DFT results

| crystal | space group | case | theory | remark | result | expt. |
|---|---|---|---|---|---|---|
| trigonal Sr3Ga3TaSi2O14 | P321 | - | r2SCAN | signs depend on the cell's orientation | piezoelectric matrix element d11 (strain-charge form) -4.3 pC/N; piezoelectric matrix element d14 (strain-charge form) -0.9 pC/N | - |
| trigonal InSiS3 | P-31m | - | r²SCAN+rVV10 and r²SCAN | - | strongest infrared line wavenumber 515 cm^-1; integrated IR intensity (strongest peak) 996 km/mol; total integrated IR intensity 1886 km/mol; frequency of the highest polar LO mode 549 cm^-1 | - |
| MnNi3Ga2 | P-3m1 | (10-10) surface, 3.5 Å film | HSE06 | - | net magnetic moment μ 0.8 μ_B/atom | - |
| monoclinic Y2CrO6 | C2/c | - | r2SCAN | - | Y 4d orbital occupancy per atom 1.1; centre of gravity of the occupied Y 4d states with respect to the top of the valence band -2.16 eV; Cr 3d orbital occupancy per atom 3.9; centre of gravity of the occupied Cr 3d states with respect to the top of the valence band -4.61 eV; O 2p orbital occupancy per atom 4.8; centre of gravity of the occupied O 2p states with respect to the top of the valence band -2.35 eV | - |
| SnS₂ | R3̄m | Sm replacing Sn, Wyck. 6c, x/a = 0, y/b = 0, z/c = 0.44 | r²SCAN+rVV10 with HSE06 band edges | further charges may be stable; 4f levels left out | acceptor ionization energy (0/-1) 0.69 eV; E_CBM - E(0/-1) 1.58 eV | - |
| Hf3TiO8 | P-1 | interstitial Ti | HSE06 | - | E(+4/+3) - E_VBM 2.05 eV; E_CBM - E(+4/+3) 2.61 eV; E(+3/+2) - E_VBM 2.99 eV; E_CBM - E(+3/+2) 1.67 eV | - |
| monoclinic CuGaTeS | Cc | Mg incorporated on the Cu sublattice (MgCu) | HSE06 | - | E(+1/0) - E_VBM 1.61 eV; donor ionization energy (+1/0) 0.01 eV | - |
| orthorhombic PdCu5Sn2 | Pmm2 | - | mBEEF | - | near-Fermi-level density of states (DOS, window half-width ≈ 0.2 eV) 0.297 states/eV per atom | - |
| orthorhombic CaCoB14 | Imma | - | r2SCAN | - | antiferromagnetic-to-paramagnetic transition temperature 327 K; mean-field transition temperature TMF 644 K; Weiss temperature θW -767 K; bandwidth of spin-wave excitations 130 meV; fastest spin-wave speed 64 km s⁻¹; smallest spin wave velocity 33 km s⁻¹ | - |
| wurtzite ZnTe | P63mc | - | HSE06+D3 | - | calculated minimum vertical gap between the valence and conduction bands 2.45 eV; calculated density 5.81 g/cm^3; decomposition energy (negative if stable) 7 meV atom⁻¹ | ZnTe (P63mc): band gap = 2.3 eV (nanostructure, micro-photoluminescence of single nanowires at room temperature); ZnTe (zincblende, F-43m): density = 5.65 g/cm³ (300 K) |
| tetragonal PbI2 | I41/amd | - | r²SCAN+rVV10 | - | volume 43 A^3/atom | PbI2 (R-3m): volume = 41.84 Å³/atom (diffraction) |
| orthorhombic LiAc2InS5 | Cmc21 | - | r2SCAN | - | formation energy from the elements -1.9 eV/atom | - |